Simulation summary

We ran r2SCAN on B2 Ni3 Zn1 (C2/m) and found that its formation energy is -0.29 eV atom⁻¹. We ran r2SCAN on As1 S4 Sc8 Se3 (R-3m) and found that its cell volume per atom is 19.0 Å³ per atom. We ran r2SCAN on PtGaSi (P4/nmm) and found that its cell volume per atom is 16.6 Å³ per atom. When Re(NH3)2O(OH)2·2H2O (P-1) is calculated with HSE06+D3, the cell volume per atom is 7.9 Å³ per atom. When interstitial Mn in zinc-blende GeSi (F-43m) (in the growth that favours it most) is calculated with r2SCAN with HSE06 band edges, the formation energy (charge +2, Fermi level at VBM) is 1.76 eV, the formation energy (charge +1, Fermi level at VBM) is 1.95 eV, the formation energy (charge 0, Fermi level at VBM) is 2.65 eV and the formation energy (charge -1, Fermi level at VBM) is 3.81 eV. We ran r2SCAN on Ga5 Ni1 Zr1 (P4/mmm) and found that its Zr 4d PDOS at EF (states/eV/Zr atom) is 0.53, its Ni 3d PDOS at EF (states/eV/Ni atom) is 0.36, its Ga 4s PDOS at EF (states/eV/Ga atom) is 0.079 and its Ga 4p PDOS at EF (states/eV/Ga atom) is 0.20. We ran LDA on zirconia (ZrO2) (Pca21) and found that its calculated VBM–CBM gap is 3.81 eV. In the lab, ZrO2 (P21/c) shows a band gap of 5.5 eV. We ran r2SCAN+rVV10 on InTh5Te4 (P2/m) and found that its formation energy is -1.07 eV atom⁻¹.